r2SCAN+rVV10 predicts that tetragonal LuCuAsO (P4/nmm) has a mean atomic volume of 15.5 Å³ per atom.

PBEsol gives Bi3SbO2S4 (Cm) a mean atomic volume of 22.0 Å³ per atom.

r2SCAN gives rhombohedral ordered Sr0.25Ca0.75Ni2 (R3m) a mean atomic volume of 15.4 Å³ per atom.

r2SCAN gives monoclinic Co3Pb5Si (C2/m) a mean atomic volume of 22.3 Å³ per atom.

r2SCAN gives rhombohedral V2AlC (R3m) a mean atomic volume of 11.8 Å³ per atom.

PBEsol predicts that cubic Mn2FeAs (F-43m) (+1% axial strain in the [111] direction) has a mean atomic volume of 11.2 Å³ per atom.

MS0 predicts that hexagonal Hf3IrAu2Al3 (P-62m) (at a pressure of 8 GPa) has a mean atomic volume of 16.7 Å³ per atom.

r2SCAN+rVV10 gives monoclinic Ba4PaN4 (C2/m) a mean atomic volume of 25.6 Å³ per atom.

HISS predicts that tetragonal RhIrCu4 (P4/mmm) has a mean atomic volume of 12.6 Å³ per atom.

PBEsol predicts that monoclinic Cd6S2Se3Te (Cm) (biaxial ε∥ = +1.6%, (001) plane) has a mean atomic volume of 28.3 Å³ per atom.

r2SCAN+U gives triclinic La2NiPuO8 (P-1) a mean atomic volume of 14.2 Å³ per atom.

PBEsol gives orthorhombic Pt2B (Pnnm) a mean atomic volume of 12.9 Å³ per atom.

PET-OMat-S+D3(BJ) (machine-learned potential) gives orthorhombic Cd2Zn2SeTe3 (Fmm2) (C2 ordered phase) a mean atomic volume of 29.8 Å³ per atom.

PBEsol gives monoclinic ZnPdPtSi2 (C2) a mean atomic volume of 15.8 Å³ per atom.

r2SCAN+U gives Mn7(HPO4)4(PO4)2 (P-1) a mean atomic volume of 11.1 Å³ per atom. Experiment gives it a volume of 11.02 Å³/atom (298 K, diffraction).

r2SCAN+rVV10 predicts that orthorhombic TlCaIn2Br5 (Cmc21) has a mean atomic volume of 35.4 Å³ per atom.